DFT results

[r2SCAN+rVV10] Dy2PrTl3Te6 (C2/m) (remark: 4f levels left out): E above hull = 3 meV per atom, density ρ = 7.35 g cm⁻³, E_form (SOC) = -1.201 eV atom⁻¹
[HSE06 + SOC] Cu3Ba2P4 (Ibam): σ/τ (undoped, 300 K) = 190 ×10¹⁸ per Ω m s, σ/τ (undoped, 600 K) = 180 ×10¹⁸ per Ω m s, σ/τ (undoped, 900 K) = 180 ×10¹⁸ per Ω m s
[DFT (LDA)] AlWO4 (Cmmm) (remark: without LO-TO splitting): highest phonon wavenumber at q = 0 (without LO–TO splitting) = 900 cm⁻¹
[r2SCAN+rVV10] C2H4Cl2Pt (P-1): average volume per atom = 13.3 Å³/atom; vs experiment: volume = 14.11 Å³/atom (293 K, diffraction)